r2SCAN meta-GGA run on monoclinic SnO2 in C2/m finished: volume = 12.4 Å³/atom; vs experiment: SnO2 (P42/mnm): volume = 11.91 Å³/atom (diffraction)
MS-PBEl run on tetragonal ordered NbCoSi0.5Ge0.5 in P-4m2, -1.2% uniaxial strain along [001] finished: volume = 14.7 Å³/atom
r2SCAN meta-GGA run on cubic Sr2ZrRuO6 in Fm-3m finished: volume = 13.1 Å³/atom
DFT (PBEsol) run on TiNb in P4/nmm finished: volume = 17.0 Å³/atom
PET-OMAD-S+D3(BJ) (machine-learned potential) run on trigonal CdHfN2 in P3m1 finished: volume = 13.1 Å³/atom
TM run on monoclinic In2Ge2O7 finished: volume = 13.1 Å³/atom; vs experiment: volume = 12.73 Å³/atom (300 K, diffraction)
r2SCAN meta-GGA run on rhombohedral Na2Mn3Cl8 in R-3m, spins parallel finished: volume = 24.0 Å³/atom; vs experiment: Na2Mn3Cl8 (R-3m): volume = 24.19 Å³/atom (diffraction)
r²SCAN+rVV10 run on Ti2CO2 in C2/c finished: volume = 10.6 Å³/atom